Calculated properties

We ran HSE06 on europium dicarbide (EuC₂) [C2/c] and found that its total magnetic moment per atom is 2.3 μB per atom. In experiments on EuC2 (I4/mmm), the saturation moment per atom is 2.333 μB (magnetization).
When CeSO₅H [P2₁/c] is calculated with r2SCAN+U, the total magnetic moment per atom is 0.1 μB per atom.
We ran r2SCAN on LaO2 [P-1] and found that its total magnetic moment per atom is 0.1 μB per atom.
We ran r2SCAN on V₆Co₅Ir intermetallic [Immm] and found that its total magnetic moment per atom is 1.0 μB per atom.
When TlCaUBr₆ (thallium calcium uranium bromide) [P-31c] is calculated with r2SCAN+U, the total magnetic moment per atom is 0.3 μB per atom.
We ran PBEsol on IrCo₈ intermetallic [I4/mmm] and found that its total magnetic moment per atom is 1.5 μB per atom.
We ran r2SCAN on Y₄AsS₃ [I4/mmm] and found that its total magnetic moment per atom is 0.0 μB per atom.
When Ce₅Am₃N₈ (cerium americium nitride) [R-3m] is calculated with r2SCAN, the total magnetic moment per atom is 0.0 μB per atom.
We ran r2SCAN+rVV10 on Na₂CeUSe₄ (sodium cerium uranium selenide) [P2/m] and found that its total magnetic moment per atom is 0.0 μB per atom.
When Hf₁₁Ni₄Zn₉ intermetallic [Cmmm] is calculated with r2SCAN, the total magnetic moment per atom is 0.0 μB per atom.
We ran r2SCAN on Tm2Ru2Sn [C2/c] (remark: 4f moments left out) and found that its total magnetic moment per atom is 0.0 μB per atom.
We ran r2SCAN on Ti₃Re intermetallic [Immm] and found that its total magnetic moment per atom is 0.0 μB per atom.